First-principles data

Nb₂IrB₂ (space group P4/mbm, tetragonal) / DFT-r2SCAN / electronic DOS at the Fermi energy: 0.66 per eV per atom
langasite-type Sr₃Fe₃TaSi₂O₁₄ / r²SCAN+U / rms atomic displacement of strontium per Cartesian direction at 298 K: 0.095 Å / rms atomic displacement of iron per Cartesian direction at 298 K: 0.086 Å / rms atomic displacement of tantalum per Cartesian direction at 298 K: 0.081 Å / rms atomic displacement of silicon per Cartesian direction at 298 K: 0.082 Å / rms atomic displacement of oxygen per Cartesian direction at 298 K: 0.111 Å
Zn₂Mn(AsO₄)₂ (space group P-1, triclinic) / r²SCAN+U shifted to the HSE06 gap / n (λ = 589 nm, E at 21° to c): 1.81 / refractive index at 589 nm in a direction 20° from the b axis: 1.85 / n (λ = 589 nm, E at 50° to a): 1.86
CaLaMgTaO₆ (space group Pc, monoclinic) / DFT-HSE06 / calculated minimum direct band gap: 5.90 eV
Cs₃In₂Br₇ (space group I4/mmm, tetragonal) / r²SCAN+rVV10 / volume-specific absorption cross-section σ_abs/V of a small sphere in H₂O (400–700 nm): 0.58 μm²/μm³ / volume-specific absorption cross-section σ_abs/V of a small sphere in H₂O (700–1350 nm): 22 μm²/μm³
Cs2TaI4Br2 (space group C2/m) / r²SCAN+rVV10 / average on-site plus induced spin moment μ_s per Ta: 1 μ_B
BaGa₄(101) surface (space group I4/mmm, tetragonal), top layer Ga, then Ga and Ga and, on the other side, top layer Ba, then Ga / DFT-r2SCAN / surface energy averaged over both terminations: 0.86 J/m2 / mean direction-averaged surface stress (tensile positive): 1.2 N/m
Ta₅Nb₅Ir₂ (space group C2/m, monoclinic) / DFT-r2SCAN / imaginary part of the interband dielectric function at 0.5 eV: 110 / imaginary part of the interband dielectric function at 0.75 eV: 85 / imaginary part of the interband dielectric function at 1 eV: 64 / imaginary part of the interband dielectric function at 1.25 eV: 49 / imaginary part of the interband dielectric function at 1.5 eV: 39 / imaginary part of the interband dielectric function at 2 eV: 27
C₁₀H₁₆N₂O₂ (space group P-1, triclinic), external pressure of 1.5 GPa / r²SCAN+D3(BJ) / cell volume per atom: 7.3 A^3/atom; vs experiment: C10H16N2O2 (P-1) at ambient pressure: volume = 8.25 Å³/atom (150 K, diffraction)
Cs₂SrP₂O₆ (space group R-3m, rhombohedral) / DFT-r2SCAN / energy above the convex hull: 0.0 meV/atom / cohesion energy: 5.08 eV per atom / density: 4.37 g cm⁻³
Sc3Sb2S (space group P-3m1) / DFT-HSE06 / electronic density of states near the Fermi level (within about 0.2 eV): 0.273 states/eV per atom
interface of In₀.₁₈₇₅Ga₀.₈₁₂₅P with Al₀.₇₅Ga₀.₂₅As grown on AlP₀.₈₁₂₅Sb₀.₁₈₇₅(110) / HSE06 + spin-orbit coupling / CBO (second layer relative to the first layer): -0.191 eV / VBO (first layer relative to the second layer): -0.0846 eV / calculated band gap E_g of the first layer: 2.10 eV / calculated band gap E_g of the second layer: 1.82 eV
CaIrF6 (space group R-3) / DFT-r2SCAN / energy above the convex hull: 0.0 meV/atom / cohesion energy: 4.45 eV per atom / density: 4.81 g cm⁻³ / ΔE_f with SOC: -2.675 eV per atom / E_coh (SOC): 4.39 eV per atom
GaAlSe₂ (space group C2/c, monoclinic) / r²SCAN+rVV10 / cell volume per atom: 26.3 A^3/atom
trimanganese carbide (space group Pnma, orthorhombic) / DFT-r2SCAN / magnetic moment at the C site: -0.10 μ_B
cristobalite-like germanium diselenide (space group I-42d, tetragonal) / HSE06 with spin-orbit coupling / calculated bandgap: 2.29 eV; vs experiment: GeSe2 (amorphous): optical gap = 2.2 eV (optical absorption)